Calculated properties

* uranium monosilicide (USi) (Imma): PBE magnetic moment per atom 0.00 Bohr magnetons per atom
* sodium chloride (NaCl), ε_[110] = -1.6%, uniaxial: PBEsol cell volume per atom 21.7 Å³/atom; vs expt.: unstrained NaCl (Fm-3m): volume = 21.99 Å³/atom (293 K, diffraction)
* rock-salt scandium monosulfide: PBE formation energy from the elements -1.90 eV atom⁻¹; vs expt.: formation enthalpy = -413 kJ/mol (NaCl type, 298 K)
* zinc oxide (ZnO), ε_[0001] = +0.75%, uniaxial: PBEsol cell volume per atom 11.8 Å³/atom; vs expt.: unstrained ZnO (P63mc): volume = 11.90 Å³/atom (293 K, diffraction)
* Sr2HfPbO6 (P4/mmm): PET-OMat-S (machine-learned potential) (remark: without LO-TO splitting) highest-frequency Γ mode without LO–TO splitting 728 cm⁻¹
* CuCo₂Nb (P4/mmm), at the lattice parameters of NbCo₂Al: PBE D(E) averaged from about 0.2 eV below to about 0.2 eV above EF 1.434 states/eV per atom, mean Fermi velocity ⟨vF⟩ 2.655 10⁵ m/s
* MnPoBr₆ (R3), double counting: following, kelvin: 600: PBEsol+DMFT at 600 K, paramagnetic PM-state E_gap (DMFT) 2.7 eV, largest long-lived local moment along one axis in paramagnetic DMFT 4.8 μ_B, largest instantaneous local magnetic moment along one axis from DMFT 4.86 μ_B
* Al₂PtSc (Cmcm): r2SCAN shear modulus μ 65 GPa, E-modulus 165 GPa